crystal & space group & system & method & remark & result & lab value \\
\hline
SrCo$_2$Al$_9$ & P6/mmm & - & r²SCAN & metallic, and in good metals electrons carry most of the heat & electronic thermal conductivity LσT at 300 K (Wiedemann–Franz) 60 W/mK; Pugh's ductility index (B/G) 1.35; speed of longitudinal sound waves 7.11 km s⁻¹; shear wave velocity 4.34 km s⁻¹; Debye velocity 4.79 km s⁻¹; Debye temperature T$_D$ 551 K; minimum lattice thermal conductivity κ$_{min}$ 1.3 W/mK & Debye temperature = 436 K (calorimetric, relaxation calorimetry) \\
Bi2Ti4O11 & C2/m & holes & r²SCAN + spin-orbit coupling & - & Seebeck coefficient at 900 K and a carrier concentration of 1e+18 cm⁻³ 751 uV/K; Seebeck coefficient at 900 K and a carrier concentration of 1e+19 cm⁻³ 552 uV/K; Seebeck coefficient at 900 K and a carrier concentration of 1e+20 cm⁻³ 355 uV/K; Seebeck coefficient at 900 K and a carrier concentration of 1e+21 cm⁻³ 164 uV/K & - \\
TiSnSe4 & C2/m & - & r²SCAN+rVV10 & - & ħω_p (intraband, unscreened) 1.93 eV; smallest principal value of unscreened ħω_p 1.53 eV; energy of the lowest plasmon mode 18.25 eV; percentage of solar radiation absorbed by an opaque slab 65 %; visible light transmission (VLT) through a 10 nm film 51 %; spectral width of the hyperbolic regime 0.00 eV & - \\
LiAgZnSiSe$_4$ & I$\bar{4}$ & - & PBEsol & - & Debye characteristic temperature from elastic data 228.4 K & - \\
EuBi$_3$O$_4$Br$_4$ & P4mm & - & r²SCAN+rVV10 & - & magnetization M 0.50 μB/atom & - \\
BaMg$_4$In$_2$ & R$\bar{3}$m & - & r²SCAN & - & Drude plasma frequency 3.57 eV; rms Fermi velocity ⟨v_F²⟩^(1/2) 5.83 ×10⁵ m/s; bulk resistivity × electron mean free path 23.5 ×10⁻¹⁶ Ω m²; lowest plasma frequency ω$_p$ 2.79 eV; maximum plasma frequency 3.91 eV; product of resistivity and electron mean free path along the most favourable axis 20.1 ×10⁻¹⁶ Ω m² & - \\
MnPd$_4$Cu$_3$Ni & Fmm2 & at 2 GPa & HSE06 & - & magnetization M 0.62 μB/atom & - \\
La$_4$GeSbSe$_2$ & P2/m & - & r²SCAN+rVV10 & - & imaginary dielectric function ε$_2$ (interband only) at 0.5 eV 2.1; imaginary dielectric function ε$_2$ (interband only) at 0.75 eV 1.0; imaginary dielectric function ε$_2$ (interband only) at 1 eV 3.1; imaginary dielectric function ε$_2$ (interband only) at 1.25 eV 6.6; imaginary dielectric function ε$_2$ (interband only) at 1.5 eV 8.1; imaginary dielectric function ε$_2$ (interband only) at 2 eV 6.4 & - \\
Ni$_2$GaS$_3$ & Cc & - & r²SCAN & - & mass per unit volume 4.43 g/cm3 & - \\
RbCuGaF$_6$ & C2 & - & r²SCAN+U & - & μ_0M_s 0.080 T & - \\
yttrium aluminum garnet (Y$_3$Al$_5$O$_{12}$) & - & - & RPBE & - & maximum phonon frequency at Γ with the non-analytical term correction 814 cm⁻¹ & - \\
Y$_2$C(0001) (R$\bar{3}$m) contact to SiSe$_2$(010) (Ibam) & - & - & r²SCAN+rVV10 with HSE06 band edges & this method failed a lab check: a barrier's change between two metals on one substrate & n-type Schottky barrier 0.920 eV; p-type Schottky barrier 1.74 eV & - \\
In$_7$As$_5$S$_3$ & Cm & - & r²SCAN+rVV10 & - & computed band gap E$_g$ 0.21 eV & - \\
Ta$_4$PtNi(101) slab & P4/mcc & 5.9 Å thin film & r²SCAN+rVV10 & - & work function Φ 4.42 eV & - \\
MgCd$_2$S$_3$ & Imm2 & - & r²SCAN & - & modulus of elasticity in shear 18.3 GPa; Young's modulus (Y) 49.9 GPa; transverse contraction ratio 0.36; mass per unit volume 3.91 g/cm3; bulk modulus of elasticity 60.1 GPa; universal anisotropy index (5G_V/G$_R$ + K$_V$/K$_R$ − 6) 1.3 & - \\
In5P2As3 & I-4m2 & - & r²SCAN & - & elastic stiffness constant C$_{13}$ 48.36 GPa; elastic stiffness constant C$_{33}$ 88.51 GPa; elastic stiffness constant C$_{44}$ 41.32 GPa; Voigt-Reuss-Hill Poisson ratio ν$_{VRH}$ 0.285; Vickers hardness H$_V$ from an empirical formula 4.701 GPa; polycrystalline longitudinal elastic wave velocity v$_l$ 4.449 km s⁻¹ & - \\
Al$_2$PSb & R3m & - & r²SCAN+rVV10 & - & computed band gap E$_g$ 0.63 eV & - \\
Ca$_2$MgBiAs & Cmc2$_1$ & - & HSE06 & - & computed band gap E$_g$ 1.13 eV & - \\
Cr3Rh4Ga & I4/mmm & - & r²SCAN & - & number of electrons in occupied 4p states per Ga atom 2.3; mean energy of the filled gallium 4p states measured from the Fermi level -3.71 eV & - \\
AgAlSnS$_4$ & Imma & conduction electrons & HSE06 + spin-orbit coupling & - & Seebeck coefficient at 900 K and a carrier concentration of 1e+18 cm⁻³ -464 uV/K; Seebeck coefficient at 900 K and a carrier concentration of 1e+19 cm⁻³ -272 uV/K; Seebeck coefficient at 900 K and a carrier concentration of 1e+20 cm⁻³ -127 uV/K & - \\
Bi$_3$NiO$_6$ & P$\bar{1}$ & - & r²SCAN+U+rVV10 & - & max. atomic moment 1.70 Bohr magnetons; μ_0M_s 0.00 T; E(lowest non-FM order) − E(FM) -1 meV per magnetic atom & - \\
SrO(001) (rock salt type)/Rh(111) interface & - & - & r²SCAN+rVV10 with HSE06 band edges & - & n-type Schottky barrier 2.46 eV & - \\
RbNiNpS4 & P21/m & - & r²SCAN & - & VBM-referenced center of mass of the occupied Np 5f partial DOS -0.95 eV; number of electrons in occupied 3p states per S atom 4.6; VBM-referenced center of mass of the occupied S 3p partial DOS -2.66 eV & - \\
Na$_7$EuBe$_8$SiO$_4$(AsO$_4$)$_7$ & I$\bar{4}$ & - & r²SCAN & - & decomposition energy ΔE$_d$ (compound minus competing phases) 22 meV per atom & - \\